Simulation summary

HSE06 predicts that GaI$_2$ (space group C2, No. 5) has a volume of 46.3 Å³/atom. In experiments on GaI2 (R3c), the volume is 39.97 Å³/atom (diffraction).
r2SCAN gives Au$_5$GeBi (space group P4/mmm, No. 123) a formation energy of 0.14 eV/atom.
r2SCAN+rVV10 gives BiAgSbS$_4$ (space group Imma, No. 74) a states at the Fermi level of 0.41 per eV per atom.
rev-vdW-DF2 predicts that Sn$_2$CdMg$_3$O$_6$ (space group P4mm, No. 99) has a volume of 16.4 Å³/atom.
r2SCAN gives huntite-type LuAl$_3$B$_4$O$_{12}$ a quadrupole coupling size (Al) of 1.28 MHz and a highest NQR line (Al) of 0.383 MHz.
r2SCAN+rVV10 shifted to the HSE06 gap predicts that Zn3PBr2F (space group Pm) has an onset of direct absorption at 1 per μm of 3.34 eV, a calculated onset above band gap of 0.54 eV, an onset of direct absorption at 10 per μm of 4.31 eV, a direct absorption at 589 nm of 0.00 per μm and an efficiency of an ideal solar cell 0.5 μm thick by direct absorption of 3.9 %.
r2SCAN+rVV10 predicts that Bi$_3$Ba$_7$O$_2$ (space group I4/mmm, No. 139) has an elastic constant (C11) of 69.2 GPa, an elastic constant (C12) of 24.7 GPa, an elastic constant (C13) of 26.3 GPa, an elastic constant (C33) of 50.8 GPa, an elastic constant (C44) of 17.9 GPa and an elastic constant (C66) of 24.1 GPa.
HSE06 gives TaNaN$_2$ (space group R$\bar{3}$m, No. 166) a calculated band gap of 2.25 eV.
r2SCAN+rVV10 gives Fm-3m Pd(100) on Ia-3 Lu2O3(100) a shortest distance across of 1.98 Å and an interface dipole of 1.68 eV.
r2SCAN predicts that Ga$_2$Ru$_4$FeMn (space group P4/mmm, No. 123) has a field gradient Vzz (Mn) of 0.26 ×10²¹ V/m², a field gradient's asymmetry (Mn) of 0.74, a quadrupole coupling size (Mn) of 2.08 MHz, a highest NQR line (Mn) of 0.575 MHz, a field gradient Vzz (Fe) of 0.26 ×10²¹ V/m² and a field gradient's asymmetry (Fe) of 0.90.
HSE06 + SOC gives holes in stannite GaZn$_2$CuSe$_4$ (space group I$\bar{4}$2m, No. 121) a Seebeck coefficient at 900 K (doping 1e+18 per cm³) of 690 μV/K, a Seebeck coefficient at 900 K (doping 1e+19 per cm³) of 492 μV/K, a Seebeck coefficient at 900 K (doping 1e+20 per cm³) of 301 μV/K and a Seebeck coefficient at 900 K (doping 1e+21 per cm³) of 143 μV/K.
HSE06 predicts that PdP$_2$O$_6$ (space group Pmna, No. 53) (uniaxial [100] strain of +3%, laterally clamped) has a lowest optical phonon at the zone centre (negative if imaginary) of 48.53 cm⁻¹.
r2SCAN gives SiO$_2$ (space group Pmma, No. 51) a distance to the next valence band of 0.00 eV.
rSCAN predicts that Cr3SnGe2 (space group P6/mmm) (remark: doubtful: it includes the strain energy of another functional's geometry) has a formation energy of 0.24 eV/atom.
r2SCAN+rVV10 gives Cmcm ZrSi2(010) on P2/c Lu2WO6(101) (remark: this method failed a lab check: work of separation) a work of separation of 2.38 J/m².
r2SCAN+U+rVV10 predicts that CoCuKCl$_5$ (space group C2/c, No. 15) has a nearest neighbours (Co–Cl) of 2.26 Å, a nearest neighbours (Cu–Cl) of 2.27 Å and a nearest neighbours (K–Cl) of 3.11 Å.